Q: What does r²SCAN+rVV10 give for NiAlCl6 (C2/m, no. 12)?
A: The unit-cell parameter a is 11.68 Å, the lattice constant b is 10.28 Å, the c is 5.779 Å, the crystallographic density Dx is 2.922 g/cm^3, the mean nearest-neighbour distance is 2.258 Å and the β (conventional cell) is 102.1 deg.

Q: What does HSE06 give for PbMg2Se2Te (Immm, no. 71) (+1.5% uniaxial strain along [001])?
A: The unit-cell parameter a is 4.043 Å, the lattice constant b is 6.104 Å, the c is 12.60 Å, the crystallographic density Dx is 5.783 g/cm^3, the mean nearest-neighbour distance is 2.789 Å and the shortest center-to-vertex distance in the Mg coordination polyhedron is 2.664 Å.

Q: What does r2SCAN give for chlorine at the oxygen position (site 3 of 3) in Ru2O5 (C2/c, no. 15) (1 in 20)?
A: The unit-cell parameter a is 12.34 Å, the lattice constant b is 4.773 Å, the c is 5.321 Å, the mean dopant–neighbour distance over the 3 closest atoms is 2.279 Å and the ΔV_atom/V_atom is 4.447 %.

Q: What does r2SCAN give for TiCuAl3 (P3m1)?
A: The unit-cell parameter a is 4.167 Å, the c is 5.454 Å, the crystallographic density Dx is 3.896 g/cm^3 and the mean nearest-neighbour distance is 2.571 Å.

Q: What does r2SCAN give for HfZrTiN3 (C2)?
A: The unit-cell parameter a is 5.469 Å, the lattice constant b is 9.479 Å, the c is 3.158 Å, the crystallographic density Dx is 8.931 g/cm^3, the mean nearest-neighbour distance is 2.205 Å and the average distance d_avg from Ti to the 6 nearest atoms is 2.217 Å.

Q: What does r2SCAN give for MnCo2Ge (P4/mmm)?
A: The unit-cell parameter a is 3.954 Å and the c is 2.966 Å.

Q: What does r2SCAN give for LaIrH6 (R-3m) (-2.4% biaxial strain in the (11-20) plane)?
A: The unit-cell parameter a is 4.607 Å, the c is 11.63 Å, the crystallographic density Dx is 7.711 g/cm^3, the mean nearest-neighbour distance is 1.761 Å, the shortest center-to-vertex distance in the H coordination polyhedron is 1.651 Å and the d_max from H to its first coordination shell is 1.651 Å.

Q: What does r2SCAN give for ScGe2 (Cmcm) (+2% biaxial strain in the (001) plane)?
A: The unit-cell parameter a is 3.951 Å, the lattice constant b is 15.33 Å, the c is 3.744 Å, the crystallographic density Dx is 5.572 g/cm^3, the mean nearest-neighbour distance is 2.689 Å and the shortest center-to-vertex distance in the Sc coordination polyhedron is 2.820 Å.

Q: What does r2SCAN give for Mg4Si3GeN8 (P1, no. 1)?
A: The unit-cell parameter a is 5.029 Å, the lattice constant b is 5.327 Å, the c is 6.493 Å, the crystallographic density Dx is 3.495 g/cm^3, the mean nearest-neighbour distance is 1.830 Å and the shortest center-to-vertex distance in the Si coordination polyhedron is 1.736 Å.

Task: estimate the HSE06 result for Y3NbO7 (Cmcm, no. 63) (+1.6% biaxial strain in the (001) plane).
Answer: unit-cell parameter a 10.68 Å, lattice constant b 7.416 Å, c 7.379 Å, crystallographic density Dx 5.362 g/cm^3, mean nearest-neighbour distance 2.091 Å and shortest center-to-vertex distance in the Nb coordination polyhedron 1.932 Å

Task: estimate the r2SCAN result for magnesium at the ruthenium position in CsCl-type RuAl (1 in 32).
Answer: unit-cell parameter a 2.989 Å, mean dopant–neighbour distance over the 8 closest atoms 2.717 Å and ΔV_atom/V_atom 0.669 %

Task: estimate the r²SCAN+D3(BJ) result for 1T-NbSe2.
Answer: unit-cell parameter a 3.482 Å, c 6.255 Å, crystallographic density Dx 6.341 g/cm^3, mean nearest-neighbour distance 2.599 Å and average distance d_avg from Se to the 3 nearest atoms 2.599 Å
When NbSe2 (P-3m1) is measured, a = 3.53, c = 6.29 Å (CdI2 type, listed with 1050 C). When NbSe2 (hexagonal, P63/mmc) is measured, the density is 6.3 g/cm³ (298 K).

Q: What does HSE06 give for tetragonal CsAuI3 perovskite (I4/mmm, no. 139)?
A: The unit-cell parameter a is 8.457 Å and the c is 12.487 Å.
Measurements on it find a = 8.285, c = 12.085 Å (tetragonal distorted perovskite, single crystal, 298 K, single-crystal X-ray diffraction).

Q: What does r2SCAN give for Sr2Zn2As3 (C2/m, no. 12) (-2.4% biaxial strain in the (001) plane)?
A: The unit-cell parameter a is 15.89 Å, the lattice constant b is 4.181 Å, the c is 12.00 Å, the crystallographic density Dx is 5.411 g/cm^3, the mean nearest-neighbour distance is 2.678 Å and the shortest center-to-vertex distance in the Sr coordination polyhedron is 3.037 Å.
In the lab, Sr2Zn2As3 (C2/m) shows a = 16.212, b = 4.275, c = 11.955 Å (on the paper's own axes).

Q: What does PBEsol give for K2MnCl4Br2 (I4/mmm, no. 139)?
A: The unit-cell parameter a is 6.914 Å, the c is 9.811 Å, the crystallographic density Dx is 3.079 g/cm^3, the mean nearest-neighbour distance is 2.560 Å, the shortest center-to-vertex distance in the Br coordination polyhedron is 2.435 Å and the d_max from Br to its first coordination shell is 2.435 Å.

Task: estimate the r2SCAN result for ZrPtAl (P-62m, no. 189) (-1% uniaxial strain along [1-100]).
Answer: unit-cell parameter a 6.771 Å, c 3.995 Å, crystallographic density Dx 9.802 g/cm^3, mean nearest-neighbour distance 2.671 Å, shortest center-to-vertex distance in the Al coordination polyhedron 2.596 Å and d_max from Al to its first coordination shell 3.171 Å

Q: What does r2SCAN give for Sr6Cd4GeP7 (Cm, no. 8) (far pair)?
A: The unit-cell parameter a is 13.97 Å, the lattice constant b is 8.658 Å, the c is 16.25 Å and the shortest Ge···Ge pair distance d_min is 6.264 Å.

Q: What does vdW-DF-cx give for TiAu2 (I4/mmm, no. 139)?
A: The unit-cell parameter a is 3.417 Å and the c is 8.491 Å.
Experimentally, it has a = 3.419, c = 8.514 Å (C11b).

Task: estimate the r2SCAN result for NaBaAs (F-43m, no. 216).
Answer: unit-cell parameter a 7.491 Å, crystallographic density Dx 3.717 g/cm^3, mean nearest-neighbour distance 3.244 Å and average distance d_avg from Ba to the 4 nearest atoms 3.244 Å

Q: What does r2SCAN give for Pt3AuSi6 (R-3m, no. 166)?
A: The unit-cell parameter a is 3.976 Å, the c is 36.01 Å, the crystallographic density Dx is 9.609 g/cm^3 and the mean nearest-neighbour distance is 2.478 Å.

Task: estimate the r2SCAN result for sulfur at the antimony position in InAl3P2Sb2 (Cmm2, no. 35) (25% S).
Answer: unit-cell parameter a 8.142 Å, lattice constant b 8.251 Å, c 5.943 Å, mean dopant–neighbour distance over the 4 closest atoms 2.540 Å and ΔV_atom/V_atom -3.745 %

Q: What does HSE06 give for Cs2TlBr3 (Immm)?
A: The unit-cell parameter a is 5.035 Å, the lattice constant b is 7.174 Å, the c is 15.17 Å, the crystallographic density Dx is 4.304 g/cm^3 and the mean nearest-neighbour distance is 3.504 Å.

Q: What does r2SCAN give for NiAuIn2 (P-3m1, no. 164)?
A: The unit-cell parameter a is 4.172 Å, the c is 5.215 Å, the crystallographic density Dx is 10.25 g/cm^3, the mean nearest-neighbour distance is 2.627 Å and the average distance d_avg from Au to the 8 nearest atoms is 2.783 Å.

Task: estimate the PBEsol result for MgPb3S2Se2 (R3m, no. 160).
Answer: unit-cell parameter a 4.116 Å, c 40.88 Å, crystallographic density Dx 7.209 g/cm^3, mean nearest-neighbour distance 2.878 Å and minimum nearest-neighbour distance 2.703 Å

Q: What does r²SCANh give for kagome Fe3Sn2 (R-3m, no. 166)?
A: The unit-cell parameter a is 5.350 Å and the c is 20.477 Å.
In the lab, it shows a = 5.34, c = 19.8 Å.

Task: estimate the r²SCAN+D3(BJ) result for AsSeBr (P21/m, no. 11).
Answer: unit-cell parameter a 6.375 Å, lattice constant b 3.783 Å, c 6.629 Å, crystallographic density Dx 4.857 g/cm^3, mean nearest-neighbour distance 2.598 Å and average distance d_avg from Br to the 3 nearest atoms 2.896 Å

Task: estimate the r2SCAN result for orthorhombic Bi2SiO5 (Cmc21, no. 36) (-1.5% biaxial strain in the (100) plane).
Answer: unit-cell parameter a 15.40 Å, lattice constant b 5.407 Å, c 5.260 Å, crystallographic density Dx 7.974 g/cm^3, mean nearest-neighbour distance 1.893 Å and shortest center-to-vertex distance in the Si coordination polyhedron 1.609 Å
Experiment gives Bi2SiO5 (Cmc21) a = 15.19, c = 5.314 Å (on the paper's own axes).

Q: What does revPBE give for 211 MAX phase Ti2AlC?
A: The unit-cell parameter a is 3.081 Å and the c is 13.820 Å.
As measured, it has a = 3.04, c = 13.6 Å (MAX phase).

Task: estimate the r2SCAN result for Cu2ZnSnS2Te2 (Fmm2, no. 42) (at 2 GPa).
Answer: unit-cell parameter a 7.990 Å, lattice constant b 8.156 Å, c 11.44 Å, crystallographic density Dx 5.620 g/cm^3, mean nearest-neighbour distance 2.392 Å and shortest center-to-vertex distance in the Zn coordination polyhedron 2.364 Å

Task: estimate the PBEsol result for Sr2ZnPAs (Cmc21, no. 36).
Answer: unit-cell parameter a 4.216 Å, lattice constant b 15.97 Å, c 7.529 Å, crystallographic density Dx 4.540 g/cm^3, mean nearest-neighbour distance 2.700 Å and minimum nearest-neighbour distance 2.453 Å

Task: estimate the HSE06+D3 result for naphthalene (C10H8) (at 1 GPa).
Answer: unit-cell parameter a 7.643 Å, lattice constant b 5.798 Å, c 7.869 Å, crystallographic density Dx 1.338 g/cm^3, mean nearest-neighbour distance 1.119 Å and shortest center-to-vertex distance in the H coordination polyhedron 1.082 Å
In experiments on C10H8 (P21/c), a = 5.708, b = 9.068, c = 14.421 Å (single crystal, 173 K, single-crystal X-ray diffraction, on the paper's own axes).

Task: estimate the vdW-DF2 result for Sr(NO3)2 (Pa-3, no. 205).
Answer: unit-cell parameter a 7.909 Å
When it is measured, a = 7.826 Å (cubic).